Simulation summary

| crystal | space group | case | measured | functional | remark | result |
|---|---|---|---|---|---|---|
| Al2 As1 B1 P2 | Imm2 | - | - | DFT-PBE | - | hole effective mass mh* harmonically averaged over directions 0.308 m_e |
| N3 Nb1 Ta2 | P-6m2 | - | - | DFT (LDA) | doubtful: it includes the strain energy of another functional's geometry | ΔEf -1.57 eV/atom |
| B3 H1 Sc2 | R-3m | - | - | DFT-PBEsol | - | square-wire resistivity ρ (w = 8 nm, T = 300 K) 22.4 uOhm cm |
| B2 CoAl | Pm-3m | - | - | DFT-PBEsol | - | volume 11.2 A^3/atom |
| A15 V3Ge | - | - | volume = 13.48 Å³/atom (diffraction) | optB86b-vdW | - | volume 13.2 A^3/atom |
| Pt2 Sc1 Y1 | P63/mmc | - | - | DFT-r2SCAN | - | mass density 10.71 g/cm3; energy relative to competing phases 69 meV per atom; crystal binding energy relative to isolated atoms 6.14 eV/atom; N(EF) 0.79 per eV per atom |
| InBN2 | P-4m2 | - | - | SevenNet-0 (machine-learned potential) | - | stiffness matrix element C44 39.94 GPa; νH 0.348; longitudinal wave velocity of the polycrystalline aggregate 6.346 km/s; speed of sound (shear waves, polycrystal) 3.065 km/s; elastic Debye temperature θD 471.0 K |
| F6 Hg2 Sb1 | C2/m | - | - | r2SCAN+D4 | - | ΔEf -2.04 eV/atom |
| Ag1 Cs2 S4 V1 | Fddd | - | - | r2SCAN+rVV10 | - | shear modulus μ 7 GPa; Young's modulus (Y) 19 GPa |
| In1 Y2(10-10) surface | P63/mmc | d_slab = 9.2 Å | - | DFT-PBEsol | - | computed electronic band gap 0.00 eV |
| Cs1 F4 Na3 | Pm-3m | - | - | PBE0@PBE | - | computed electronic band gap 6.25 eV |
| Li2SnGeO4 | I-42m | - | - | DFT-r2SCAN | - | ΔEf -1.79 eV/atom |
| rock-salt LaSe | Fm-3m | - | formation enthalpy = -398.5 kJ/mol (298.15 K, derived from measured atomisation enthalpy, Knudsen effusion mass spectrometry) | r2SCAN+rVV10 | - | ΔEf -2.27 eV/atom |
| Hg3 Os1 | Pm-3m | - | - | isotropic Eliashberg theory in PBEsol | - | isotropic Eliashberg Tc 0.0 K |
| In1 Mg2 Sr2 | Immm | - | - | DFT-PBEsol | - | net spin moment 0.00 μB/atom |
| CsCl-type RbI | Pm-3m | - | RbI (Fm-3m): volume = 49.21 Å³/atom (diffraction) | DFT (LDA) | - | volume 38.3 A^3/atom |